Computed values

Q: What does DFT-LDA give for In₂GaAsSb₂ in P3m1, trigonal?
A: The ΔEf is -0.1 eV atom⁻¹.

Q: What does MACE-MPA-0 (machine-learned potential) give for TaMo₄N₅ in Amm2, orthorhombic?
A: The G_VRH is 182.6 GPa, the E_Hill is 476.6 GPa, the νH is 0.305, the longitudinal sound velocity vl (polycrystalline) is 7.913 km/s, the transverse elastic wave velocity in the polycrystal is 4.191 km/s and the elastic Debye temperature θD is 644.4 K.

Task: estimate the r2SCAN+rVV10 result for dilithium oxide in Fm-3m, cubic.
Answer: volume per atom 8 Å^3/atom
When Li2O (Fm-3m) is measured, the volume is 8.18 Å³/atom (diffraction).

Task: estimate the r2SCAN meta-GGA result for CaMgZnGa in F-43m.
Answer: ε′(633 nm) -23 and ε″(633 nm) 18

Task: estimate the r2SCAN meta-GGA result for Mg₂ZnSn₂ in Ibam, orthorhombic.
Answer: plasma frequency 5.27 eV, √⟨v_F²⟩ 8.12 ×10⁵ m/s, product of electrical resistivity ρ and carrier mean free path λ 15.6 ×10⁻¹⁶ Ω m², minimum plasma energy ħω_p 4.34 eV, ħω_p (max) 5.82 eV and resistivity scaling figure of merit ρλ for the best axis 13.0 ×10⁻¹⁶ Ω m²

Task: estimate the DD-RSH-CAM result for SrZnPtO₄ in P2/m, monoclinic.
Answer: calculated E_gap 4.8 eV

Task: estimate the r2SCAN meta-GGA result for CoPdAu₂In in P3m1, trigonal (uniaxial [0001] strain of -2%).
Answer: N(E) within ~0.4 eV of EF 0.464 states/eV per atom, largest single-site spin moment (m_max) 2.145 Bohr magnetons, strain-induced change in total energy 3.116 meV atom⁻¹ and uniaxial stress (tension positive) -3.056 GPa

Task: estimate the HSE06 hybrid DFT result for BaAg2Si2 in I4/mmm (on the lattice of BaAg2Ge2).
Answer: N(E) within ~0.2 eV of EF 0.320 states/eV per atom

Q: What does HSE06 hybrid DFT give for Al-site Si (Si_{Al}) in CdAl₄Sb₄S in R3m, rhombohedral (Wyckoff site 3a, x = 0, y = 0, z = 0.6)?
A: The (+/0) CTL above the VBM is 1.32 eV and the (+/0) CTL below the CBM is 0.02 eV.

Task: estimate the r2SCAN+rVV10 result for K₂Sc₂SnS₆ in C2/m, monoclinic (temp. 600 K).
Answer: 3rd-order/2nd-order force ratio in percent for thermal displacements with classical statistics 28, percentage of the inverse lifetime of heat-carrying phonons due to four-phonon collisions 10 and percentage of lattice thermal conductivity from wave-like tunnelling 22

Q: What does r2SCAN+rVV10 give for Hf₁₈.₅Sr₆.₈Si₆.₄Zr₃.₉O₆₄.₄ glass (remark: a learned potential made the glass)?
A: The harmonic phonon specific heat at 500 K is 0.401 J/g·K and the harmonic phonon specific heat at 600 K is 0.415 J/g·K.

Q: What does r2SCAN meta-GGA give for LaNi₂GaSn in P4/nmm, tetragonal?
A: The number of electrons in occupied 5d states per La atom is 2.2, the DOS-weighted average of E − EF over occupied La 5d states is -2.42 eV, the number of electrons in occupied 4f states per La atom is 0.2, the DOS-weighted average of E − EF over occupied La 4f states is -1.62 eV, the number of electrons in occupied 3d states per Ni atom is 8.9 and the DOS-weighted average of E − EF over occupied Ni 3d states is -1.69 eV.

Task: estimate the r2SCAN meta-GGA result for Ca₅V₃O₁₃ in P6₃/m, hexagonal.
Answer: electric field gradient Vzz at V -2.61 ×10²¹ V/m², EFG asymmetry (V) 0.65, magnitude of the V quadrupole coupling constant 3.28 MHz and V NQR frequency ν_NQR (highest line) 0.672 MHz

Task: estimate the r2SCAN meta-GGA result for CaCu₁₂ in I4/mmm, tetragonal.
Answer: number of electrons in occupied 3d states per Cu atom 9.8 and DOS-weighted average of E − EF over occupied Cu 3d states -3.02 eV

Task: estimate the r2SCAN+U result for Li₄NiOsO₆ in C2, monoclinic.
Answer: formation energy relative to the convex hull 4 meV atom⁻¹, mass density 5.83 g cm⁻³ and energy of formation including the spin-orbit interaction -1.798 eV atom⁻¹

Task: estimate the DFT (PBEsol) result for Cd6Si2N in Fm-3m.
Answer: lowest optical-branch frequency at the BZ center (negative for an imaginary mode) -47.07 cm^-1